{"formula": "SrVSeO5F (Pbca, 72 atoms per cell, 293 K, diffraction)", "source": "experimental", "volume of the conventional unit cell [Å³]": 1015}
{"formula": "AgIO4 (I41/a, 24 atoms per cell, diffraction)", "source": "experimental", "volume of the conventional unit cell [Å³]": 348.3}
{"formula": "Y2Al (Pnma, Z = 4)", "source": "experimental", "volume of the conventional unit cell [Å³]": 319.7}
{"formula": "HfGa2 (I41/amd, 24 atoms per cell, polycrystal, X-ray powder diffraction)", "source": "experimental", "volume of the conventional unit cell [Å³]": 415.4}
{"formula": "Mn2VO4 (spinel, Fd-3m, 56 atoms per cell, cation distribution parameter 0.2)", "source": "experimental", "volume of the conventional unit cell [Å³]": 630.5}
{"formula": "KZrCuSe3 (Cmcm, 24 atoms per cell, single crystal, 113 K, single-crystal X-ray diffraction)", "source": "experimental", "volume of the conventional unit cell [Å³]": 570.9}
{"formula": "AgAlS2 (chalcopyrite, I-42d, Z = 4)", "source": "experimental", "volume of the conventional unit cell [Å³]": 331.4}
{"formula": "TmBi2ClO4 (P4/mmm, Z = 1, diffraction)", "source": "experimental", "volume of the conventional unit cell [Å³]": 130.3}
{"formula": "UB12 (Fm-3m, 52 atoms per cell)", "source": "experimental", "volume of the conventional unit cell [Å³]": 417.3}
{"formula": "Ca(CoO2)2 (Pnma, Z = 4, powder X-ray diffraction)", "source": "experimental", "volume of the conventional unit cell [Å³]": 262.1}
{"formula": "MgAlB4 (P6/mmm, 6 atoms per cell, powder XRD)", "source": "experimental", "volume of the conventional unit cell [Å³]": 54.14}
{"formula": "CsUF6 (rhombohedral, R-3, hexagonal axes, 24 atoms per cell)", "source": "experimental", "volume of the conventional unit cell [Å³]": 469.7}
{"formula": "NaZr2As3O12 (R-3c, hexagonal axes, 108 atoms per cell, diffraction)", "source": "experimental", "volume of the conventional unit cell [Å³]": 1676}
{"formula": "K2Pt4S6 (rhombohedral R-3m, hexagonal axes, R-3m, hexagonal axes, 36 atoms per cell, single crystal, X-ray diffraction)", "source": "experimental", "volume of the conventional unit cell [Å³]": 814.5}
{"formula": "FeSb (NiAs type, P63/mmc, 4 atoms per cell, 298 K)", "source": "experimental", "volume of the conventional unit cell [Å³]": 73.81}
{"formula": "Si2H2O3 (R-3, hexagonal axes, 84 atoms per cell, diffraction)", "source": "experimental", "volume of the conventional unit cell [Å³]": 1109}
{"formula": "Ba2Si (Pnma, 12 atoms per cell, diffraction)", "source": "experimental", "volume of the conventional unit cell [Å³]": 449.8}
{"formula": "MgSiO3 (Pbcn, 40 atoms per cell, diffraction)", "source": "experimental", "volume of the conventional unit cell [Å³]": 447.5}
{"formula": "WC (γ, cubic B1, Fm-3m, Z = 4)", "source": "experimental", "volume of the conventional unit cell [Å³]": 77.64}
{"formula": "Mg4Ta2O9 (P-3c1, Z = 2)", "source": "experimental", "volume of the conventional unit cell [Å³]": 324}
{"formula": "La2O3 (P-3m1 lanthanum oxide, P-3m1, Z = 1, powder XRD)", "source": "experimental", "volume of the conventional unit cell [Å³]": 82.31}
{"formula": "Na2Se (C1, Fm-3m, Z = 4)", "source": "experimental", "volume of the conventional unit cell [Å³]": 314.3}
{"formula": "LuTl3 (Pm-3m, Z = 1, diffraction)", "source": "experimental", "volume of the conventional unit cell [Å³]": 100.7}
{"formula": "LiTeH12N4 (P-1, 36 atoms per cell, 123 K, diffraction)", "source": "experimental", "volume of the conventional unit cell [Å³]": 372.1}